Simulation summary

With PBEsol+DMFT at 600 K, paramagnetic, we obtain for ε-NNb in No. 194 a mass enhancement by DMFT of 1.14, an electronic heat capacity coefficient γ by DMFT, per formula unit of 3.9 mJ/(mol K²), an instantaneous local moment by DMFT of 1.597 μB, a lasting local moment by DMFT of 0.13 μB and a paramagnet's gap by DMFT of 0.0 eV. Experimentally, NNb (phase not stated) has a Sommerfeld coefficient of 2.6 mJ/(mol K²) (low-temperature specific heat) and a band gap of 0 eV (a metal, no gap).
With PBEsol+DMFT at 600 K, paramagnetic, we obtain for AlN3Ti4 MAX phase a mass enhancement by DMFT of 1.18, an electronic heat capacity coefficient γ by DMFT, per formula unit of 3.2 mJ/(mol K²), an instantaneous local moment by DMFT of 1.539 μB, a lasting local moment by DMFT of 0.07 μB and a paramagnet's gap by DMFT of 0.0 eV. Experiment gives AlN3Ti4 (P63/mmc) a Sommerfeld coefficient of 8.16 mJ/(mol K²) (adiabatic calorimetry) and a band gap of 0 eV (a metal, no gap).
Calculations on Ag2NiO2 in No. 12 with PBEsol+DMFT at 600 K, paramagnetic yield a mass enhancement by DMFT of 3.46, an electronic heat capacity coefficient γ by DMFT, per formula unit of 36.5 mJ/(mol K²), a largest instantaneous local moment along one axis by DMFT of 1.53 μB, a paramagnet's largest lasting local moment along one axis by DMFT of 1.13 μB and a paramagnet's gap by DMFT of 0.0 eV. Measurements on Ag2NiO2 (C2/m) find a Sommerfeld coefficient of 18.8 mJ/(mol K²) (below 11 K, by heat-relaxation calorimetry, on a powder) and a band gap of 0 eV (a metal, no gap).